- MoNi$_2$Pt (I$\bar{4}$m2), (100) surface, film thickness 3.6 Å: PBEsol+DMFT γ 19.200 mJ/(mol K²)
- Mg$_4$MnTe$_5$ (I$\bar{4}$): r²SCAN+rVV10 50 K vibrational entropy 71 J/(mol K), 100 K vibrational entropy 161 J/(mol K), 200 K vibrational entropy 296 J/(mol K), 298 K vibrational entropy 387 J/(mol K), 600 K vibrational entropy 556 J/(mol K), 1000 K vibrational entropy 683 J/(mol K)
- La2CoPtO6 (P21/c): r²SCAN+U constant-volume heat capacity (Cv, 50 K) 38 J/(mol K), constant-volume heat capacity (Cv, 100 K) 95 J/(mol K), constant-volume heat capacity (Cv, 200 K) 168 J/(mol K), constant-volume heat capacity (Cv, 298 K) 203 J/(mol K), constant-volume heat capacity (Cv, 600 K) 236 J/(mol K), constant-volume heat capacity (Cv, 1000 K) 244 J/(mol K)
- AsBi$_3$Ga$_4$ (P$\bar{4}$3m): r²SCAN+rVV10 formation energy relative to the convex hull 47 meV per atom, E$_{coh}$ 2.92 eV atom⁻¹, D(E$_F$) 0.03 per eV per atom, Sommerfeld parameter γ from the bare DOS at E$_F$ 0.64 mJ/(mol K²), D$_{calc}$ 7.00 g/cm3, E$_{form}$ (SOC) -0.042 eV atom⁻¹
- L11 silver antimony telluride (AgSbTe2): PET-OMAD-S (machine-learned potential) minimum optical phonon frequency ω$_{min}$ at the Γ point (imaginary modes negative) 76.94 cm⁻¹, mean linear expansion coefficient α at 300 K 26.92 ×10⁻⁶ K⁻¹, macroscopic Grüneisen parameter at 300 K 2.858, C$_p$ at 300 K 105.12 J/(mol K), entropy (298.15 K) 197.80 J/(mol K); vs measured: AgSbTe2 (Fm-3m): Grüneisen parameter = 2 (approximate value), standard entropy = 204.6 J/(mol K) (298 K, EMF); AgSbTe2 (disordered rock salt, Fm-3m): heat capacity = 105 J/(mol K) (ceramic, 295 K, differential scanning calorimetry)
- Cu4InGa (F-43m): r2SCAN formation energy relative to the convex hull 87 meV per atom, E$_{coh}$ 3.47 eV atom⁻¹, D(E$_F$) 0.23 per eV per atom, Sommerfeld parameter γ from the bare DOS at E$_F$ 3.30 mJ/(mol K²), D$_{calc}$ 8.78 g/cm3
- Nb$_2$O$_5$Sr (Cmmm): PET-MAD, harmonic, at constant volume, on a structure that the potential relaxed and DFT didn't harmonic vibrational heat capacity at T = 298 K using a machine-learning force field (MLFF) 161.6 J/(mol K)
- CoCuNi (P3m1), 8 GPa: PBEsol+DMFT γ 45.18 mJ/(mol K²)
- Co$_3$GaHf$_2$ (P6$_3$/mmc): r2SCAN formation energy relative to the convex hull 74 meV per atom, E$_{coh}$ 5.32 eV atom⁻¹, D(E$_F$) 0.41 per eV per atom, Sommerfeld parameter γ from the bare DOS at E$_F$ 5.82 mJ/(mol K²), D$_{calc}$ 11.7 g/cm3, E$_{form}$ (SOC) -0.371 eV atom⁻¹
- Ba$_2$CF$_2$O$_3$ (Pbcn): r2SCAN constant-volume heat capacity (Cv, 50 K) 43.2 J/(mol K), constant-volume heat capacity (Cv, 100 K) 95.2 J/(mol K), constant-volume heat capacity (Cv, 200 K) 135.2 J/(mol K), constant-volume heat capacity (Cv, 298 K) 152.0 J/(mol K), constant-volume heat capacity (Cv, 600 K) 178.4 J/(mol K), constant-volume heat capacity (Cv, 1000 K) 190.4 J/(mol K)
- GaLa$_4$Ni$_3$ (Pmm2): r2SCAN formation energy relative to the convex hull 34 meV per atom, E$_{coh}$ 4.41 eV atom⁻¹, D(E$_F$) 0.76 per eV per atom, Sommerfeld parameter γ from the bare DOS at E$_F$ 14.40 mJ/(mol K²), D$_{calc}$ 6.87 g/cm3
- Ag$_2$CaMg$_4$ (Cmmm): r2SCAN formation energy relative to the convex hull 53 meV per atom, E$_{coh}$ 2.23 eV atom⁻¹, D(E$_F$) 0.44 per eV per atom, Sommerfeld parameter γ from the bare DOS at E$_F$ 7.21 mJ/(mol K²), D$_{calc}$ 3.62 g/cm3
- AsSbSnZn (I2$_1$2$_1$2$_1$): r²SCAN+rVV10 formation energy relative to the convex hull 27 meV per atom, E$_{coh}$ 2.89 eV atom⁻¹, D(E$_F$) 0.002 per eV per atom, Sommerfeld parameter γ from the bare DOS at E$_F$ 0.020 mJ/(mol K²), D$_{calc}$ 5.66 g/cm3, E$_{form}$ (SOC) -0.138 eV atom⁻¹
- BBaO$_4$Sb (Pnma): r2SCAN 50 K vibrational entropy 19.6 J/(mol K), 100 K vibrational entropy 54.6 J/(mol K), 200 K vibrational entropy 115.5 J/(mol K), 298 K vibrational entropy 161.0 J/(mol K), 600 K vibrational entropy 259.7 J/(mol K), 1000 K vibrational entropy 342.3 J/(mol K)
- In$_2$Pd$_4$Ti$_3$ (P$\bar{3}$m1): PBEsol+DMFT γ 26.919 mJ/(mol K²)
- NiPtW (P4/nmm): PBEsol+DMFT γ 12.864 mJ/(mol K²)
- ScSi$_2$Y$_2$ (P4/mbm): r2SCAN formation energy relative to the convex hull 0.0 meV per atom, E$_{coh}$ 5.15 eV atom⁻¹, D(E$_F$) 0.54 per eV per atom, Sommerfeld parameter γ from the bare DOS at E$_F$ 6.35 mJ/(mol K²), D$_{calc}$ 4.15 g/cm3
- amorphous Zr63Ta37: r2SCAN (remark: a learned potential made the glass; some cells are partly ordered) S$_{vib}$ at T = 300 K 4.94 k_B per atom, zero-point energy (ZPE) 22.9 meV per atom
- AuLa$_6$Se$_5$ (C2/m): r²SCAN+rVV10 formation energy relative to the convex hull 8 meV per atom, E$_{coh}$ 5.59 eV atom⁻¹, D(E$_F$) 0.53 per eV per atom, Sommerfeld parameter γ from the bare DOS at E$_F$ 14.9 mJ/(mol K²), D$_{calc}$ 6.92 g/cm3, E$_{form}$ (SOC) -2.042 eV atom⁻¹
- NiPdTe$_6$ (R$\bar{3}$): r²SCAN+rVV10 formation energy relative to the convex hull 98 meV per atom, E$_{coh}$ 3.17 eV atom⁻¹, D(E$_F$) 0.40 per eV per atom, Sommerfeld parameter γ from the bare DOS at E$_F$ 7.52 mJ/(mol K²), D$_{calc}$ 7.84 g/cm3, E$_{form}$ (SOC) -0.126 eV atom⁻¹
- AcCuSb$_2$ (P4/nmm): r²SCAN+rVV10 formation energy relative to the convex hull 0.0 meV per atom, E$_{coh}$ 4.20 eV atom⁻¹, D(E$_F$) 0.29 per eV per atom, Sommerfeld parameter γ from the bare DOS at E$_F$ 2.68 mJ/(mol K²), D$_{calc}$ 8.34 g/cm3, E$_{form}$ (SOC) -0.805 eV atom⁻¹
- SrMn(BO3)2 (R-3): r²SCAN+U constant-volume heat capacity (Cv, 50 K) 20 J/(mol K), constant-volume heat capacity (Cv, 100 K) 57 J/(mol K), constant-volume heat capacity (Cv, 200 K) 118 J/(mol K), constant-volume heat capacity (Cv, 298 K) 156 J/(mol K), constant-volume heat capacity (Cv, 600 K) 211 J/(mol K), constant-volume heat capacity (Cv, 1000 K) 233 J/(mol K)
- Cu$_8$O$_7$ (I$\bar{4}$m2): r²SCAN+U formation energy relative to the convex hull 98 meV per atom, D(E$_F$) 0.13 per eV per atom, Sommerfeld parameter γ from the bare DOS at E$_F$ 4.5 mJ/(mol K²), D$_{calc}$ 6.11 g/cm3
- VBe12 (I4/mmm): r2SCAN formation energy relative to the convex hull 0.0 meV per atom, E$_{coh}$ 3.98 eV atom⁻¹, D(E$_F$) 0.14 per eV per atom, Sommerfeld parameter γ from the bare DOS at E$_F$ 4.3 mJ/(mol K²), D$_{calc}$ 2.45 g/cm3; vs measured: Sommerfeld coefficient = 1.38 mJ/(mol K²), density = 2.367 g/cm³ (X-ray density)
- As$_2$Rh$_3$ (P$\bar{4}$m2): r2SCAN formation energy relative to the convex hull 53 meV per atom, E$_{coh}$ 4.89 eV atom⁻¹, D(E$_F$) 0.47 per eV per atom, Sommerfeld parameter γ from the bare DOS at E$_F$ 5.55 mJ/(mol K²), D$_{calc}$ 9.86 g/cm3
- GeO$_6$Te$_2$ (P2$_1$/c): r2SCAN constant-volume heat capacity (Cv, 50 K) 31.5 J/(mol K), constant-volume heat capacity (Cv, 100 K) 71.1 J/(mol K), constant-volume heat capacity (Cv, 200 K) 129.6 J/(mol K), constant-volume heat capacity (Cv, 298 K) 164.7 J/(mol K), constant-volume heat capacity (Cv, 600 K) 205.2 J/(mol K), constant-volume heat capacity (Cv, 1000 K) 216.9 J/(mol K)
- Ba2NiAgAs2 (P-6m2): PBEsol+DMFT γ 17.442 mJ/(mol K²)
- AuV (P2$_1$/m), (010) surface, film thickness 4.1 Å: PBEsol+DMFT γ 3.278 mJ/(mol K²)
- Pd$_5$Se$_2$Te$_8$ (Cm): r²SCAN+rVV10 formation energy relative to the convex hull 5 meV per atom, E$_{coh}$ 3.52 eV atom⁻¹, D(E$_F$) 0.43 per eV per atom, Sommerfeld parameter γ from the bare DOS at E$_F$ 15.3 mJ/(mol K²), D$_{calc}$ 8.05 g/cm3, E$_{form}$ (SOC) -0.336 eV atom⁻¹
- CoNiZr$_4$ (I422): PBEsol+DMFT γ 18.438 mJ/(mol K²)
- Ti2NbB4 (Imm2): a learned potential, quasi-harmonic to first order, at constant pressure, without any electrons' part, on a structure that the potential relaxed and DFT didn't heat capacity at constant pressure at 300 K by a learned potential 116.2 J/(mol K)
- orthorhombic silicon phosphide (SiP): r²SCAN+rVV10 constant-volume heat capacity (Cv, 50 K) 5.4 J/(mol K), constant-volume heat capacity (Cv, 100 K) 16.0 J/(mol K), constant-volume heat capacity (Cv, 200 K) 32.0 J/(mol K), constant-volume heat capacity (Cv, 298 K) 40.0 J/(mol K), constant-volume heat capacity (Cv, 600 K) 47.0 J/(mol K), constant-volume heat capacity (Cv, 1000 K) 48.8 J/(mol K)